Simulation summary

| Compound | Space group | Case | expt. | Theory | E_vac − EF [eV] |
|---|---|---|---|---|---|
| yttrium hypocarbide electride | R-3m | (11-20) surface, 7.1 Å thin film | Y2C (R-3m): work function = 2.9 eV (polycrystal, photoelectron spectroscopy) | LDA | 2.94 |
| NiAs-type titanium(II) selenide | P6_3/mmc | (11-20) surface, 5.0 Å thin film | - | r2SCAN | 3.85 |
| ScAgAu3 | Cm | (001) surface, ending in half a plane of Au over Ag | - | r2SCAN | 4.43 |
| Hf2In4Sn | P4/mbm | (110) surface | - | PBEsol | 4.28 |
| Ba2GaSe | Cmcm | (001) surface, 9.0 Å thin film | - | PBEsol | 2.24 |
| Mg3Y4Bi | R-3m | (11-20) surface, 13.3 Å film | - | r2SCAN | 3.66 |
| Ca2MnPt3Ge4 | P-4m2 | (001) surface, Pt-terminated, with 2 Ge beneath | - | r2SCAN | 4.77 |
| Ca4MgRh | C2/c | (001) surface, Ca-terminated, with MgRh beneath | - | r2SCAN | 2.93 |
| CaNiGe2 | Cmcm | (110) surface, ending in Ca over Ge | - | r2SCAN | 3.19 |
| HfBiTe | - | 2D sheet, bilayer, one layer rotated by 180°, Te directly above Bi | - | LDA | 4.89 |
| Hf2TaC2N | P6_3/mmc | (10-12) surface | - | r2SCAN | 3.52 |
| CoCu6Ga3 | P4/mmm | (001) surface | - | r2SCAN | 4.58 |
| Ca2Ir2InSn3 | Cm | (010) surface, 6.5 Å thin film | - | LDA | 3.71 |
| KSrBi | P63/mmc | (10-10) surface, 20.4 Å film | - | GAM | 3.56 |
| Sr2CoAuN | P4/mmm | (110) surface, terminated by half a layer of Sr, with CoAuN beneath | - | r2SCAN | 2.53 |
| Ba3SnO | Imma | (100) surface | - | r²SCAN+rVV10 | 1.74 |
| CoAuCu4Sn6 | C2/m | (100) surface, 12.5 Å thin film | - | HSE06 | 4.49 |
| PuIr2Si2 | P4/nmm | (001) surface, Si-terminated, with 2 Ir beneath | - | r2SCAN | 4.86 |
| ScAg8 | I4/mmm | (100) surface, 8.6 Å film | - | r2SCAN | 4.28 |
| Y3InS | Pnma | (101) surface | - | r²SCAN+rVV10 | 3.24 |
| Zr2Sn | Pnma | (001) surface, ending in Zr over Sn | - | r2SCAN | 3.25 |
| YCo2Ge2 | I4/mmm | (103) surface, Co-terminated, with Ge beneath | - | r2SCAN | 4.32 |
| Mg13Ir3 | R-3c | (11-20) surface, terminated by 4 Mg, with 2 Mg beneath | - | r2SCAN | 3.46 |
| AcZn | Pm-3m | (211) surface | - | r2SCAN | 2.84 |
| LaScNiP2 | P-3m1 | (10-14) surface, spin-unpolarized | - | r2SCAN | 3.30 |
| beta-niobium hemicarbide | - | (2-1-12) surface | - | r2SCAN | 2.98 |
| Zr5NiSb3 | P6_3/mcm | (0001) surface, spin-unpolarized | - | r2SCAN | 3.31 |
| Sc3Cu | Immm | (010) surface, 7.1 Å thin film | - | PBEsol | 3.54 |
| ZrCo2P2 | I4/mmm | (100) surface, 5.5 Å thin film | - | PBEsol | 4.57 |
| Sr3Pt4Al4 | I-43m | (110) surface, terminated by half a layer of Sr, with Pt beneath | - | r2SCAN | 2.63 |
| RbIr2B2 | I4/mmm | (001) surface | - | r²SCAN+rVV10 | 1.62 |
| MgAg6Sn | P4/mmm | (100) surface | - | r2SCAN | 4.48 |